Simulation summary

With DFT-r2SCAN, we obtain for Ba6MgGa2 [No. 71] a largest spin magnetic moment in an atom-centered sphere of 0.11 μB.
Calculations on Rb3YU2Se6 [No. 12] with r2SCAN+rVV10 yield a largest spin magnetic moment in an atom-centered sphere of 2.68 μB.
With DFT-r2SCAN, we obtain for GdAuIn [P-62m] a largest spin magnetic moment in an atom-centered sphere of 7.13 μB.
Calculations on V2P2O7 [No. 12] with r2SCAN+U yield a largest spin magnetic moment in an atom-centered sphere of 2.27 μB.
Measurements on CePdAl3 (orthorhombic, Cmcm) find an ordered moment of 1.672 μB (single crystal, for Ce, 2.4 K, single-crystal neutron diffraction). Calculations on CePdAl3 [No. 107] with DFT-r2SCAN yield a largest spin magnetic moment in an atom-centered sphere of 0.91 μB.
With DFT-r2SCAN, we obtain for Ca5NpN5 [C2/m] a largest spin magnetic moment in an atom-centered sphere of 1.20 μB.
Calculations on BaSr2Fe2O6 [I4/mmm] with r2SCAN+U yield a largest spin magnetic moment in an atom-centered sphere of 3.70 μB.
With DFT-r2SCAN, we obtain for V3Rh3Pd2 [Immm] a largest spin magnetic moment in an atom-centered sphere of 1.26 μB.
Calculations on Ca2Co6P5 [I4/mmm] with DFT-r2SCAN yield a largest spin magnetic moment in an atom-centered sphere of 0.61 μB.
With DFT-r2SCAN, we obtain for Gd(SeO4)F [No. 62] a largest spin magnetic moment in an atom-centered sphere of 6.85 μB, a mean spin splitting ⟨ΔEs⟩ of the filled bands (topmost 1 eV) of 0.010 eV, an average spin splitting within 1 eV above the conduction band minimum of 0.004 eV and a relative energy of the lowest-lying non-altermagnetic spin structure (lowest altermagnet taken as zero) of 0.0 meV per magnetic atom.
With DFT-r2SCAN, we obtain for Np2Pt2In [P4/mbm] a largest spin magnetic moment in an atom-centered sphere of 3.54 μB and a relative energy of the lowest-lying non-altermagnetic spin structure (lowest altermagnet taken as zero) of -125 meV per magnetic atom.
With DFT-r2SCAN, we obtain for SrIr2O6 [P-31m] a largest spin magnetic moment in an atom-centered sphere of 0.72 μB.
Calculations on C16H24Mn2N2O10 [No. 2] with r2SCAN+rVV10 yield a largest spin magnetic moment in an atom-centered sphere of 4.02 μB.
With DFT-r2SCAN, we obtain for AgGaCr4S8 [No. 216] a largest spin magnetic moment in an atom-centered sphere of 2.74 μB and a relative energy of the lowest-lying non-altermagnetic spin structure (lowest altermagnet taken as zero) of -49 meV per magnetic atom.
With DFT-r2SCAN, we obtain for Zr2Co [No. 140] a largest spin magnetic moment in an atom-centered sphere of 0.87 μB.
Calculations on Ac2ReO6 [P21/c] with DFT-r2SCAN yield a largest spin magnetic moment in an atom-centered sphere of 0.40 μB and a relative energy of the lowest-lying non-altermagnetic spin structure (lowest altermagnet taken as zero) of -4.2 meV per magnetic atom.
Calculations on FeRh2Ir [No. 139] with DFT-r2SCAN yield a largest spin magnetic moment in an atom-centered sphere of 3.30 μB.
With DFT-r2SCAN, we obtain for Cr3RuRh2 [P4/mmm] a largest spin magnetic moment in an atom-centered sphere of 2.90 μB.
With r2SCAN+U, we obtain for La2CoO5 [No. 62] a largest spin magnetic moment in an atom-centered sphere of 2.35 μB and a relative energy of the lowest-lying non-altermagnetic spin structure (lowest altermagnet taken as zero) of -17 meV per magnetic atom.
With r2SCAN+U, we obtain for Bi2CoSnO6 [No. 14] a largest spin magnetic moment in an atom-centered sphere of 2.62 μB and a relative energy of the lowest-lying non-altermagnetic spin structure (lowest altermagnet taken as zero) of -0.6 meV per magnetic atom.
With DFT-r2SCAN, we obtain for Ti3Co2Zn [No. 123] a largest spin magnetic moment in an atom-centered sphere of 1.44 μB.
With r2SCAN+U+rVV10, we obtain for Co(H2PO2)Cl·H2O [No. 61] a largest spin magnetic moment in an atom-centered sphere of 2.61 μB, a mean spin splitting ⟨ΔEs⟩ of the filled bands (topmost 1 eV) of 0.012 eV, an average spin splitting within 1 eV above the conduction band minimum of 0.004 eV and a relative energy of the lowest-lying non-altermagnetic spin structure (lowest altermagnet taken as zero) of 0.0 meV per magnetic atom.
With DFT-r2SCAN, we obtain for CrMn2AsN [I-42m] a largest spin magnetic moment in an atom-centered sphere of 3.43 μB and a relative energy of the lowest-lying non-altermagnetic spin structure (lowest altermagnet taken as zero) of -6.7 meV per magnetic atom.
Calculations on Ti6InGe [No. 38] with DFT-r2SCAN yield a largest spin magnetic moment in an atom-centered sphere of 0.99 μB.
With r2SCAN+rVV10, we obtain for K2AcNpTe4 [No. 10] a largest spin magnetic moment in an atom-centered sphere of 3.87 μB.
Calculations on Zn3Fe2O7 [No. 36] with r2SCAN+U yield a largest spin magnetic moment in an atom-centered sphere of 3.34 μB and a relative energy of the lowest-lying non-altermagnetic spin structure (lowest altermagnet taken as zero) of -17 meV per magnetic atom.
Calculations on Rb2BaNpO5 [Immm] with r2SCAN+U yield a largest spin magnetic moment in an atom-centered sphere of 1.03 μB.
Calculations on MnGaF5 [No. 15] with r2SCAN+U yield a largest spin magnetic moment in an atom-centered sphere of 4.20 μB.
In the lab, FeF3 (P6/mmm) shows an ordered moment of 4.07 μB (hexagonal tungsten bronze, for Fe, neutron diffraction). With r2SCAN+U, we obtain for FeF3 [P6/mmm] a largest spin magnetic moment in an atom-centered sphere of 4.09 μB.
With DFT-r2SCAN, we obtain for MnFe6Al5 [No. 65] a largest spin magnetic moment in an atom-centered sphere of 3.16 μB.
When MgCr2O4 (I41/amd) is measured, the ordered moment is 2.08 μB (for Cr, neutron diffraction). With r2SCAN+U, we obtain for CaTi2O4-type MgCr2O4 a largest spin magnetic moment in an atom-centered sphere of 2.38 μB and a relative energy of the lowest-lying non-altermagnetic spin structure (lowest altermagnet taken as zero) of -57 meV per magnetic atom.
Calculations on YCo6Ga6 [No. 71] with DFT-r2SCAN yield a largest spin magnetic moment in an atom-centered sphere of 1.75 μB and a relative energy of the lowest-lying non-altermagnetic spin structure (lowest altermagnet taken as zero) of -89 meV per magnetic atom.